Crystal & Space group & Case & Functional & Remark & Result & experiment \\
\hline
trigonal Rh₂FeSr₄O₉ & #150 & - & r2SCAN+U & - & electron effective mass along c 0.70 mₑ & - \\
Cu₂Cd₀.₇₅Mn₀.₂₅SiSe₄ & #31 & randomly mixed alloy & DFT-r2SCAN & - & E_f -0.48 eV/atom & - \\
tetragonal RuNb₃ & #123 & 99Ru Mössbauer effect & DFT-r2SCAN & - & Ru isomer shift relative to Ru metal 0.06 mm/s; Ru Mössbauer quadrupole coupling constant e²qQ 0.64 mm/s; electric field gradient (EFG) Vzz at ruthenium nuclei 8.23 ×10²¹ V/m²; asymmetry parameter η of the Ru EFG tensor 0.00 & - \\
monoclinic Zn₂Ca₂As₃ & #12 & - & r2SCAN shifted to the HSE06 gap & - & computed energy difference ΔE (absorption onset minus band gap) 0.57 eV; direct optical absorption onset E_onset at 10 μm⁻¹ 1.86 eV; absorption coefficient at 589 nm from direct transitions 13 per μm; ideal PCE at 0.5 μm absorber thickness (direct transitions only) 18.2 % & - \\
cubic Mg₄B₆O₁₃ & #217 & - & DFT-HSE06 & - & computed smallest direct gap 6.97 eV & - \\
orthorhombic GaZnIr₂Sr₂ & #72 & - & DFT-r2SCAN & - & volume per atom 22.4 A^3/atom & - \\
tetragonal TmOI & #129 & O vacancy & r2SCAN+rVV10 with HSE06 band edges & further charges may be stable & free-to-bound emission linewidth at 300 K (hole capture in charge state 0) 0.46 eV & - \\
monoclinic MnNiAc₂O₆ & #12 & - & r2SCAN+U & - & average partial charge on nickel by Bader partitioning 1.35 e; average partial charge on manganese by Bader partitioning 1.97 e; average partial charge on actinium by Bader partitioning 2.29 e; average partial charge on oxygen by Bader partitioning -1.32 e & - \\
orthorhombic SnSi₄C₂Ge₃ & #44 & - & DFT-PBEsol & - & volume per atom 17.2 A^3/atom & - \\
orthorhombic Ce₃CaP₄ & #65 & - & DFT-r2SCAN & - & volume-normalised absorption cross-section of a small spherical particle in water over 400–700 nm 13 μm²/μm³; volume-normalised absorption cross-section of a small spherical particle in water over 700–1350 nm 3.1 μm²/μm³ & - \\
Fm-3m Au(111) on I41/a ZrGeO4(103), fit 3 & - & - & r2SCAN+rVV10 & this method failed a lab check: work of separation & interface separation energy 0.741 J m⁻² & - \\
Li3PO4 & Pnma & +2% biaxial strain in the (010) plane & DFT-r2SCAN & - & unit-cell parameter a 10.65 angstrom; unit-cell parameter b 5.993 angstrom; c-axis length 5.004 angstrom; D_calc 2.408 g/cm3; avg. NN distance rNN 1.693 angstrom; smallest first-neighbour distance of oxygen 1.544 angstrom & Li3PO4 (Pnma): a = 10.53, b = 6.12, c = 4.93 Å (diffraction, on the paper's own axes); unstrained Li3PO4 (orthorhombic (S1_2), Pnma): density 2.45 g/cm³ \\
Ti4GaSi & I422 & - & vdW-DF-cx & - & computed band gap 0.00 eV & - \\
orthorhombic AlGa₂Cu₂Ba & #63 & - & DFT-r2SCAN & - & volume-normalised absorption cross-section of a small spherical particle in water over 400–700 nm 13 μm²/μm³; volume-normalised absorption cross-section of a small spherical particle in water over 700–1350 nm 3.5 μm²/μm³ & - \\
Fm-3m PbS(100) on I4/mmm Ca4P2O(001) & - & - & r2SCAN+rVV10 & - & interface separation energy 0.698 J m⁻²; minimum atom–atom distance between film and substrate 2.79 angstrom; dipole-induced potential shift at the interface 0.936 eV & - \\
Ge2AsS2 & C2/m & - & r2SCAN+rVV10 & - & ε2^inter(0.5 eV) 4.6; ε2^inter(0.75 eV) 6.7; ε2^inter(1 eV) 5.3; ε2^inter(1.25 eV) 2.3; ε2^inter(1.5 eV) 5.8; ε2^inter(2 eV) 9.1 & - \\